Cu6 Ge1 Se8 Ti1 [F-43m, cubic] was studied in r2SCAN, where its formation energy equals -0.43 eV/atom.
A15 Ta3Ge [Pm-3n] was studied in r2SCAN, where its formation energy equals -0.20 eV/atom.
Within r2SCAN+D3(BJ), Li4CuNBr2 [Immm] (remark: doubtful: it includes the strain energy of another functional's geometry) is found to have a formation energy of -1.10 eV/atom.
C15 yttrium dialuminide was studied in PET-MAD (a learned potential that was trained on r2SCAN), at its own relaxed structure and not DFT's, where its formation energy equals -0.58 eV/atom. As measured, YAl2 (Fd-3m) has a formation enthalpy of -160 kJ/mol (at 298 K, by high-temperature Calvet calorimetry).
Within r2SCAN, Ge2 N7 Ti4 [R-3m, rhombohedral] is found to have a formation energy of -1.24 eV/atom.
TiMoB [Cmcm] was studied in r2SCAN, where its formation energy equals -0.63 eV/atom.
Al1 Ni2 Rh1 [P4/mmm, tetragonal] was studied in r2SCAN-L, where its formation energy equals -0.44 eV/atom.
Within LDA, F6 Lu1 W1 [Fm-3m, cubic] is found to have a formation energy of -2.97 eV/atom.